First-principles data

crystal; space group; case; theory; remark; result; measured
orthorhombic TlBiOF2; Pnma; -; HSE06; -; calculated band gap 3.88 eV; -
orthorhombic Nb2CN; Pmm2; +2% (100) biaxial strain; PBE; -; lowest optical phonon at the zone centre (negative if imaginary) 171.4 cm⁻¹; -
PdPtSi; P-62m; -; PBE; -; net moment 0.00 μB per atom; -
Ag2HgI4; I-4; -; HSE06 with spin-orbit coupling; -; "share of the conduction edge's spins on one axis in HSE06 50 %; spin splitting at the conduction edge in HSE06 1 meV; band gap with spin-orbit coupling in HSE06 1.91 eV; spin splitting at the valence edge in HSE06 0.000 meV; split-off energy of the valence edge in HSE06 0.910 eV; Rashba coefficient of the conduction edge in HSE06 0.15 eV Å"; Ag2HgI4 (I-4): band gap = 2.45 eV (nanostructure, diffuse reflectance)
tetragonal AuTh2ON; I-4m2; -; r2SCAN; -; "lowest plasma frequency of any direction 2.39 eV; highest plasma frequency of any direction 4.29 eV; root-mean-square Fermi velocity 4.35 10⁵ m/s; resistivity times mean free path 16.3 10⁻¹⁶ Ω m²; resistivity times mean free path, along the best axis 12.8 10⁻¹⁶ Ω m²; resistivity times mean free path, along the worst axis 36.1 10⁻¹⁶ Ω m²"; -
HfNb2H4; I41/a; -; r2SCAN; -; "root-mean-square Fermi velocity 3.62 10⁵ m/s; ratio of the middle to the lowest plasma frequency 1.2"; -
tetragonal Fr2TeI4Br2; I4/mmm; -; r2SCAN+rVV10; -; net moment 0.00 μB per atom; -
ZnTe with a CdTe content of 1%, doped with 10^17.5 As atoms/cm³ and 10^17.4 O atoms/cm³, after growth at 700 °C with anion share 0; -; -; r2SCAN; -; "log10 of the holes per cm³ 17.43; supersaturation 0.632 eV"; -
hexagonal MgZn; P-6m2; -; LDA; -; "lattice constant a 2.998 Å; lattice constant c 4.371 Å; density 4.378 g/cm³; mean distance to the nearest neighbour 2.788 Å; shortest distance from Zn to its first shell of neighbours 2.788 Å; longest distance from Zn to its first shell of neighbours 2.998 Å"; -
orthorhombic Sc2UO5F2; Cmmm; -; r2SCAN; without LO-TO splitting; top optical phonon 769 cm⁻¹; -
ZSM-22-type SiO2 (TON) at 1 bar and 296 K; -; -; PBE-D3(BJ); -; energy above the quartz form 7.45 kJ/mol per T; -
rock-salt SrS; Fm-3m; at 8 GPa; PBEsol; -; calculated band gap 1.96 eV; SrS (face-centred cubic, Fm-3m) at ambient pressure: band gap = 4.3 eV